Computed values

When RuCuAl2 (space group P4/mmm) is calculated with HSEsol, the electronic DOS in a window of about ±0.2 eV centered on the Fermi energy is 0.200 states/eV per atom and the average Fermi velocity is 9.852 10⁵ m/s. We ran LDA on hexagonal SrPdAs (strontium palladium arsenide) (space group P6_3/mmc) and found that its electronic DOS in a window of about ±0.2 eV centered on the Fermi energy is 0.743 states/eV per atom. We ran HSE on cubic Ti3NbN (titanium niobium nitride) (space group Pm-3m) (on the lattice of Hf3NbN) and found that its electronic DOS in a window of about ±0.2 eV centered on the Fermi energy is 0.429 states/eV per atom. When orthorhombic LuRu2GaC (lutetium ruthenium gallium carbide) (space group Cmcm) is calculated with GAM, the electronic DOS in a window of about ±0.2 eV centered on the Fermi energy is 0.473 states/eV per atom. When Co5In2Ni (space group R3m) (+2% biaxial strain in the (10-10) plane, other dimensions held) is calculated with r²SCAN, the electronic DOS in a window of about ±0.2 eV centered on the Fermi energy is 0.813 states/eV per atom, the spin polarization around the Fermi energy is -58.16 %, the largest atomic spin magnetic moment is 2.148 Bohr magnetons, the strain energy per atom is 9.804 meV/atom and the avg. in-plane stress (+ = tension) is 5.442 GPa. When rhombohedral Ba4Pd2Au intermetallic (space group R-3m) is calculated with r2SCAN-L, the electronic DOS in a window of about ±0.2 eV centered on the Fermi energy is 0.595 states/eV per atom. When orthorhombic Ir3Au intermetallic (space group Cmmm) is calculated with HSE, the electronic DOS in a window of about ±0.2 eV centered on the Fermi energy is 0.935 states/eV per atom and the average Fermi velocity is 4.842 10⁵ m/s. When hexagonal VRu3 intermetallic (space group P6_3/mmc) (+1.8% shear strain between [0001] and [11-20]) is calculated with GGA-PBEsol, the electronic DOS in a window of about ±0.2 eV centered on the Fermi energy is 1.354 states/eV per atom, the strain energy per atom is 1.603 meV/atom and the τ_shear is 2.220 GPa. We ran LDA on tungsten (W) (-2.25% uniaxial strain along [111]) (remark: doubtful: the pseudopotential, basis or grid may have caused an error) and found that its electronic DOS in a window of about ±0.2 eV centered on the Fermi energy is 0.586 states/eV per atom. When the (11-20) facet of rhombohedral Ca4Ag2InGa intermetallic (space group R-3m) (5.2 Å film) is calculated with r²SCAN (remark: doubtful), the electronic DOS in a window of about ±0.2 eV centered on the Fermi energy is 0.599 states/eV per atom. When rock salt cadmium telluride (+1.5% biaxial strain in the (110) plane) is calculated with HSE, the electronic DOS in a window of about ±0.2 eV centered on the Fermi energy is 0.315 states/eV per atom, the average Fermi velocity is 5.184 10⁵ m/s, the strain energy per atom is 2.625 meV/atom and the avg. in-plane stress (+ = tension) is 1.218 GPa. When the (11-20) facet of trigonal RuCo2Ag intermetallic (space group P3m1) (6.6 Å film) is calculated with GGA-PBEsol, the electronic DOS in a window of about ±0.2 eV centered on the Fermi energy is 1.059 states/eV per atom, the spin polarization around the Fermi energy is -27.26 % and the largest atomic spin magnetic moment is 1.860 Bohr magnetons. We ran LDA (VWN) on tetragonal Rh4NiAu intermetallic (space group P4/mmm) and found that its electronic DOS in a window of about ±0.2 eV centered on the Fermi energy is 1.644 states/eV per atom. We ran r²SCAN on the (100) facet of tetragonal Pd7GaAs2 (palladium gallium arsenide) (space group I4/mmm) (3.9 Å film) and found that its electronic DOS in a window of about ±0.2 eV centered on the Fermi energy is 0.543 states/eV per atom. We ran LDA on tetragonal V5Ru3 intermetallic (space group P4/mmm) (+0.75% biaxial strain in the (001) plane) and found that its electronic DOS in a window of about ±0.2 eV centered on the Fermi energy is 1.123 states/eV per atom. When the (11-20) facet of rhombohedral BaCaIrGa intermetallic (space group R3m) (4.3 Å film) is calculated with GGA-PBEsol, the electronic DOS in a window of about ±0.2 eV centered on the Fermi energy is 0.686 states/eV per atom. We ran LDA on tetragonal TiNiCo2 intermetallic (space group P4/mmm) (on the lattice of TiRhCo2) and found that its electronic DOS in a window of about ±0.2 eV centered on the Fermi energy is 1.009 states/eV per atom, its average Fermi velocity is 2.214 10⁵ m/s, its spin polarization around the Fermi energy is -61.20 % and its largest atomic spin magnetic moment is 0.932 Bohr magnetons. We ran HSE on tetragonal Pt6InSb (platinum indium antimonide) (space group P4/mmm) (on the lattice of Ni6InSb) and found that its electronic DOS in a window of about ±0.2 eV centered on the Fermi energy is 0.205 states/eV per atom. We ran MS1 on tetragonal Mg4LaAl3 intermetallic (space group P4/mmm) and found that its electronic DOS in a window of about ±0.2 eV centered on the Fermi energy is 0.372 states/eV per atom. We ran r2SCAN+SOC on Ni (space group Fm-3m) (+0.75% uniaxial strain along [111]) and found that its electronic DOS in a window of about ±0.2 eV centered on the Fermi energy is 1.297 states/eV per atom, its largest atomic spin magnetic moment is 0.736 Bohr magnetons and its largest orbital moment magnitude on any atom is 0.049 Bohr magnetons. Experimentally, unstrained Ni (Fm-3m) has an ordered moment of 0.6 μB (for Ni, reduced to saturation at 0 K). When SrMg4 (space group I4/m) is calculated with WC, the electronic DOS in a window of about ±0.2 eV centered on the Fermi energy is 0.496 states/eV per atom. We ran vdW-DF-cx on Mg2LaPd2 (space group I4/mmm) and found that its electronic DOS in a window of about ±0.2 eV centered on the Fermi energy is 0.468 states/eV per atom. We ran r²SCAN on orthorhombic Zr2Rh4FeNi intermetallic (space group Cmmm) and found that its electronic DOS in a window of about ±0.2 eV centered on the Fermi energy is 0.490 states/eV per atom, its spin polarization around the Fermi energy is -45.35 % and its largest atomic spin magnetic moment is 3.360 Bohr magnetons. When bcc strontium (+1.5% biaxial strain in the (111) plane, other dimensions held) is calculated with r²SCAN, the electronic DOS in a window of about ±0.2 eV centered on the Fermi energy is 1.616 states/eV per atom, the average Fermi velocity is 2.971 10⁵ m/s, the strain energy per atom is 2.038 meV/atom and the avg. in-plane stress (+ = tension) is 0.395 GPa.